DFT results

## Co1 Ni1 Te4 (C2/m, monoclinic)
r²SCAN+rVV10 results
Co quadrupolar coupling constant CQ (absolute value): 22.3 MHz
highest nuclear quadrupole resonance frequency of cobalt: 4.77 MHz

## Ag1 Al2 Ba2 (C2/c, monoclinic)
r2SCAN results
ħω_p: 2.08 eV
Fermi-surface rms average of vF: 3.13 ×10⁵ m/s
resistivity–mean free path product (ρλ): 38.0 ×10⁻¹⁶ Ω m²
smallest intraband plasma frequency: 1.63 eV
maximum Drude plasma frequency: 2.60 eV
ρλ along the most favorable axis: 25.6 ×10⁻¹⁶ Ω m²

## Eu1 Ge4 Lu1 N7 (P6_3mc, hexagonal)
r2SCAN results
formation energy from the elements: -0.69 eV per atom

## Al1 Sr2 Zn3 (Cm, monoclinic)
LDA results
V/N: 22.2 A^3/atom

## Ba2 Cu1 Mg1 Zn2 (Ibam, orthorhombic)
r2SCAN results
ħω_p: 2.68 eV
Fermi-surface rms average of vF: 3.40 ×10⁵ m/s
resistivity–mean free path product (ρλ): 25.2 ×10⁻¹⁶ Ω m²
smallest intraband plasma frequency: 2.14 eV
maximum Drude plasma frequency: 3.11 eV
ρλ along the most favorable axis: 19.5 ×10⁻¹⁶ Ω m²

## Ge1 Pd1 Sc1 (P-62m, hexagonal)
r2SCAN results
ρ(300 K): 49.0 micro-ohm cm

## TaRe (Cmmm)
r2SCAN results
G: 134 GPa
Young modulus: 350 GPa

## Fe11 W1 Y1 (Imm2, orthorhombic)
r2SCAN results
Y 4d projected DOS at the Fermi level (states/eV per Y atom): 0.44
W 5d projected DOS at the Fermi level (states/eV per W atom): 1.18
Fe 3d projected DOS at the Fermi level (states/eV per Fe atom): 0.43

## Br1 Nb1 O8 Pb2 Se2 (P2_1, monoclinic)
r2SCAN results
lead 6s occupation number per atom: 1.9
occupied Pb 6s band centre relative to the VBM: -5.62 eV
lead 6p occupation number per atom: 0.9
occupied Pb 6p band centre relative to the VBM: -2.85 eV
niobium 4d occupation number per atom: 2.6
occupied Nb 4d band centre relative to the VBM: -3.91 eV

## C4H6Cl10Si4 (P-1), at 8 GPa
PET-OMAD-S+D3(BJ) (machine-learned potential) results
V/N: 13.4 A^3/atom
experiment: C4H6Cl10Si4 (P-1) at ambient pressure: volume 18.94 Å³/atom (293 K, diffraction)

## SrBi2Al2O7 (R32)
r2SCAN results
G: 24.2 GPa
Young modulus: 64.0 GPa
Poisson ratio (ν): 0.33
crystal density: 5.60 g/cm³
modulus of hydrostatic compression: 59.8 GPa
universal elastic anisotropy index: 0.74

## Ag1 Al5 (P-3m1, trigonal)
r2SCAN results
C_abs/V of a small sphere in water (400–700 nm): 3.9 μm²/μm³
C_abs/V of a small sphere in water (700–1350 nm): 1.2 μm²/μm³